Simulation summary

rVV10 gives C14H8Hg2I4S6 (P-1) (+2.25% biaxial strain in the (001) plane, other dimensions held) (remark: doubtful) a hole eff. mass (directional harmonic avg.) of 1.967 mₑ.
r2SCAN predicts that RuPd$_{12}$Pt$_{3}$ (No. 123) has a product of resistivity and electron mean free path along the least favourable axis of 10.2 ×10⁻¹⁶ Ω m² and a current spin polarisation P of 33 %.
r2SCAN predicts that CoIr (C2/m) has a magnetic moment at the Co site of 2.12 Bohr magnetons and a magnetic moment at the Ir site of 0.55 Bohr magnetons.
PET-OMat-S (machine-learned potential) predicts that TiIr6Rh (Fm-3m) (remark: without LO-TO splitting) has an ω$_{max}$(Γ) of 208 1/cm.
a hybrid's calculation of manganese's light (HSE06 ΔSCF on r2SCAN+U's structure, scaled to measurement) predicts that Mg3CdSe4 (P-43m) has a Mn²⁺ emission energy of 2.224 eV.
r2SCAN+rVV10 gives RbNaHfCl6 (P-31c) an energy above hull (E$_{hull}$) of 38 meV/atom, an E$_{coh}$ of 4.08 eV per atom, a density of 2.98 g cm⁻³ and a formation energy per atom including spin-orbit coupling of -2.239 eV per atom.
r2SCAN predicts that LaFeSe$_{3}$ (No. 62) (ferromagnetic (110) planes stacked antiferromagnetically) has a net magnetic moment μ of 0.00 μ_B/atom.
r2SCAN predicts that Pd$_{3}$Sb$_{2}$S$_{2}$ (No. 199) has a bare intraband plasma frequency ħω_p of 3.28 eV, a lowest volume plasmon energy E$_{p}$ of 18.94 eV, a plasmonic figure of merit −ε′/ε″ at 633 nm of 0.14, a total solar absorptance of an opaque surface of 41 %, a visible light transmission (VLT) through a 10 nm film of 28 % and an avg. Im ε$_{inter}$ for λ from 800 to 2500 nm of 44.
r2SCAN gives Mo$_{2}$Ni$_{5}$Pt$_{5}$ (No. 12) a density of states at the Fermi level of 0.85 per eV per atom.
r2SCAN gives BaPd$_{2}$Sn$_{2}$ (No. 12) an average Bader volume of Ba of 27.1 Å3, an average Bader volume of Pd of 23.2 Å3 and an average Bader volume of Sn of 26.6 Å3.
r2SCAN predicts that Mn$_{2}$CoIr$_{9}$ (No. 123) has a formation enthalpy of -0.15 eV per atom.
r2SCAN predicts that La$_{2}$CuIn$_{7}$ (No. 99) has a density of states at the Fermi level of 0.30 per eV per atom.
r2SCAN gives GaSc$_{2}$BP$_{4}$ (No. 6) a lowest ω$_{opt}$(Γ) (< 0 if imaginary) of 64.29 1/cm.
r2SCAN predicts that Fe$_{2}$Sn$_{13}$ (No. 2) has a shear modulus of 18 GPa and a Young modulus of 48 GPa.
r2SCAN+U gives BaMn$_{2}$(PO$_{4}$)$_{2}$ (No. 5) an electron occupation of the 2p subshell per oxygen atom of 5.1 and a mean energy of the filled oxygen 2p states measured from the valence band edge of -3.99 eV.
r2SCAN predicts that NbCoGa (No. 194) has a bare intraband plasma frequency ħω_p of 3.79 eV, a lowest volume plasmon energy E$_{p}$ of 19.57 eV, a plasmonic figure of merit −ε′/ε″ at 633 nm of 0.03, a total solar absorptance of an opaque surface of 40 %, a visible light transmission (VLT) through a 10 nm film of 18 % and an avg. Im ε$_{inter}$ for λ from 800 to 2500 nm of 39.